compound; space group; method; remark; result; observed
Li3YBi2; P-3m1, trigonal; r²SCAN+rVV10; -; theoretical band gap 0.00 eV; -
LiTaF6; Fm-3m; r²SCAN shifted to the HSE06 gap; -; "onset of direct absorption at 10 per μm 9.02 eV; direct absorption at 589 nm 0.00 per μm; efficiency of an ideal solar cell 0.5 μm thick by direct absorption 0.0 %"; -
bixbyite-type iron sesquioxide; -; SevenNet-0 (machine-learned potential); without LO-TO splitting; highest zone-center phonon 519 cm-1; highest zone-centre phonon 635 cm⁻¹ (powder, Raman)
magnesium carbodiimide; Pnma, orthorhombic; HSE06; -; theoretical band gap 5.78 eV; -
GaGe; P-3m1, trigonal; r2SCAN; -; "root-mean-square Fermi velocity 6.13 10⁵ m/s; plasma frequency along a 2.98 eV; plasma frequency along b 2.98 eV; plasma frequency along c 3.66 eV"; -
LiLuAg2P2; P-3m1, trigonal; WC; doubtful: the gap is so narrow that the bands may be crossed or inverted; theoretical smallest direct gap 0.491 eV; -
YRhCuZn; F-43m, cubic; HSE06; -; formation energy -0.46 eV/atom; -
Sc5Sb3S; P63/mcm; r2SCAN; -; formation energy -1.28 eV/atom; -